DFT results

Calculations on ZnC5PO3NH6Cl2 in #14 with r²SCAN+D4 yield a V/N of 12.8 Å³ per atom. In experiments on it, the volume is 12.99 Å³/atom (110 K, diffraction).
With rev-vdW-DF2, we obtain for MoSe4Ti in #12 a V/N of 20.7 Å³ per atom.